DFT results

Crystal, Space group, Case, Method, Calculated band gap E_g [eV], expt.
monoclinic hafnium palladium silicide HfPdSi, P2_1/m, -, HSE06 hybrid DFT, 0.00, -
rhombohedral intermetallic Rb2K2ZnBi2, R-3m, -, optB88-vdW, 0.45, -
rhombohedral mercury tin iodide HgSnI2, R3m, -, HSE06 hybrid DFT, 1.92, -
orthorhombic intermetallic Au5ZnGa, Cmcm, -, HSE06 hybrid DFT, 0.00, -
cubic intermetallic MgZrRhAl, F-43m, -, HSE06 hybrid DFT, 0.92, -
C17H15BrN2O3, P-1, -, HSE06 hybrid DFT, 4.57, -
Ca5CuSi3, P63/mcm, -, r2SCAN meta-GGA, 0.00, -
Rb3TlCe3Se8, R-3m, -, r2SCAN+rVV10, 0.00, -
Sn5STe4, Imm2, -, HSE06 hybrid DFT, 0.00, -
hexagonal intermetallic Ni3Co, P6_3/mmc, -, HSE06 hybrid DFT, 0.00, -
AcSCl, F-43m, -, HISS, 5.12, -
rock-salt CsF, Fm-3m, -, GW (G0W0 from PBEsol), 8.28, band gap = 9.9 eV (rocksalt)
tetragonal intermetallic LaPt4Al2, I4/mmm, -, r2SCAN meta-GGA, 0.00, -
alpha-SbO2, -, -, HSE06 hybrid DFT, 3.29, "band gap = 3.26 eV (powder, UV-vis absorption at room temperature)"
monoclinic intermetallic SrCoZn11, C2/m, -, r2SCAN meta-GGA, 0.00, -
SrGa2Se2Te2, Cccm, -, HSE06 hybrid DFT, 1.88, -
orthorhombic cadmium manganese chromium sulfide CdMnCrS4, Imma, -, HSE06 hybrid DFT, 0.00, -
triclinic hafnium titanium zirconium oxide HfTiZr2O2, P1, at 1.5 gigapascals, mBEEF, 0.00, -
tetragonal YSnOSe2, P4/nmm, -, r2SCAN+rVV10, 0.00, -
geikielite (MgTiO3), -, under uniaxial strain of -1.2% in the [1-100] direction, DD-PBE0, 5.79, unstrained MgTiO3 (R-3): band gap = 3.7 eV (298 K)
monoclinic intermetallic MoCoNi4, C2/m, -, r2SCAN meta-GGA, 0.00, -
monoclinic C10H14N8NiO2, C2/m, -, HSE06 hybrid DFT, 4.87, -
KLi2LaBr6, R3, -, HSE06 hybrid DFT, 5.53, -
ZnSiO3, Pbca, -, r2SCAN meta-GGA, 4.20, -